Reported measurements

formula, source, cell volume [Å³]
"SmMnSbO (ZrCuSiAs type, tetragonal, P4/nmm, 8 atoms per cell, 300 K, X-ray diffraction)", experimental, 160.8
"Sc5Rh4Si10 (Sc5Co4Si10 type, P4/mbm, Z = 2)", experimental, 612.5
"Te2Pd3Pb2 (Pmmn, Z = 2, diffraction)", experimental, 322.6
"CeB4 (D1e, P4/mbm, Z = 4)", experimental, 212.6
"Rb3Ta2AsS11 (Cc, 68 atoms per cell, 100 K, diffraction)", experimental, 1746
"CuBr (wurtzite, P63mc, Z = 2, listed as 300 K, but phase stable only at 658-743 K)", experimental, 95.07
"La6FeBr10 (P41, Z = 4, 293 K, diffraction)", experimental, 2046
"Ni2MnGa (L2_1, Fm-3m, 16 atoms per cell, 298 K, X-ray diffraction)", experimental, 198.4
"Li2AgSn (F-43m, 16 atoms per cell, Li2EX series)", experimental, 281.3
"Eu2GeB2O8 (Pbcn, Z = 4, 293 K, diffraction)", experimental, 561.5
"Ba2PuPaO6 (cubic, Fm-3m, 40 atoms per cell)", experimental, 669.5
"C9H2F2N2S2 (P-1, 34 atoms per cell, 93 K, diffraction)", experimental, 413